First-principles data

Gd₂MgCu₂ [P4/mbm]; r2SCAN; elastic shear modulus: 23 GPa; tensile modulus: 62 GPa
BaLa₂CrS₅ [I4/mcm]; PBE; formation energy from the elements: -1.8 eV atom⁻¹
ThPt₂Si₂ [I4/mmm]; r2SCAN; net magnetization: 0.0 μB/atom
C38-type MnAlGe; PBEsol; largest atomic magnetic moment: 1.72 μB; magnetization: 0.47 T; unsigned degree of spin polarisation at EF: 59 %; energy change from FM to the most stable non-FM ordering: 7 meV per magnetic atom [experimental value: ordered moment = 1.4 μB (powder, for Mn, neutron diffraction), saturation magnetisation = 0.369 T (tetragonal, single crystal, 298 K, magnetization curves)]
SiNF [P2₁3]; r2SCAN; volumetric mass density: 3.42 g/cc; formation energy with respect to competing phases: 221 meV/atom; cohesive energy per atom: 5.39 eV atom⁻¹
Rb2NaLuCl6 [I4/m]; PBE; calculated VBM–CBM gap: 5.2 eV
InSe, doped with 10^17.55 cm⁻³ Cd and 10^19 cm⁻³ O, grown at 650 °C with anion share 1; r2SCAN; common logarithm of the number of holes per cubic centimeter: 17.41; log10 of the compensating charge concentration in cm⁻³: 14.86; dopant chemical potential relative to saturation: 0.345 eV
LiO₄I [I4₁/a]; HSE06@PBE; calculated smallest valence-to-conduction band gap at the same k-point: 3.672 eV
TiTa₂N₃ [P6̄m2]; PBEsol; electronic DOS in a window of about ±0.2 eV centered on the Fermi energy: 0.433 states/eV per atom; isotropically averaged Drude plasma energy: 3.198 eV; in-plane Drude plasma frequency: 3.731 eV; ħω_p,c: 1.689 eV; ρ0λ averaged over transport directions: 16.99 10⁻¹⁶ Ω m²; basal-plane ρλ: 12.05 10⁻¹⁶ Ω m²
SnSiO4 [I-4], -3.6% uniaxial strain along [001]; r2SCAN; volume per atom: 18 Å³ per atom
beta′-TiNi₂Al(110) slab, film thickness 8.3 Å; PBE; electronic DOS in a window of about ±0.2 eV centered on the Fermi energy: 0.740 states/eV per atom
CdHgSSe [P3m1]; PBEsol; minimum optical phonon frequency ω_min at the Γ point (imaginary modes negative): 28.00 cm^-1
GeRuSe [Pbca]; r2SCAN+rVV10; formation energy from the elements: -0.2 eV atom⁻¹
CdSiF₆ [R3̄]; r2SCAN+rVV10; volumetric mass density: 4.06 g/cc; formation energy with respect to competing phases: 72 meV/atom; cohesive energy per atom: 4.49 eV atom⁻¹
MgAgGe [F4̄3m], NSP calculation; PBE; formation energy from the elements: -0.1 eV atom⁻¹
rock-salt MgS [Fm-3m], (001) surface, 10.4 Å film; LDA (remark: doubtful: it includes the strain energy of another functional's geometry); surface energy per unit area: 0.6 J m⁻²
Ra₂PbMoO₆ [R3̄]; r2SCAN; net magnetization: 0.0 μB/atom
Ra₂SrMoO₆ [P6₃mc]; r2SCAN; volumetric mass density: 6.83 g/cc; formation energy with respect to competing phases: 91 meV/atom; cohesive energy per atom: 5.47 eV atom⁻¹
LiN3 [R-3m]; PBEsol; minimum optical phonon frequency ω_min at the Γ point (imaginary modes negative): 114.5 cm^-1; orientationally averaged electronic relative permittivity εr,∞: 2.830; isotropically averaged refractive index n(λ → ∞): 1.682; birefringence n∥ − n⊥ relative to the optic axis: 0.566
MgSi₂ [R3̄m], neutral vacancy on the Mg sublattice, 48-atom supercell, Mg-rich conditions; PBEsol (remark: doubtful); formation energy: 1.2 eV
Cu₂BeO₃ [I4̄m2]; r2SCAN; volumetric mass density: 5.46 g/cc; formation energy with respect to competing phases: 28 meV/atom; cohesive energy per atom: 4.82 eV atom⁻¹
CdO [Fm-3m], -1.5% biaxial strain in the (111) plane; SevenNet-0 (machine-learned potential); strain energy: 3.717 meV/atom; mean in-plane normal stress in the tension-positive convention: -2.925 GPa
CaF2 [Fm-3m], +2% biaxial strain in the (111) plane, other dimensions held; PBEsol; mean nearest-neighbor separation: 2.357 Å; smallest first-neighbour distance of calcium: 2.357 Å; first-shell Ca bond distance (max.): 2.389 Å
RbNaP₂O₆ [P1]; HSE06; calculated lowest direct bandgap: 7.32 eV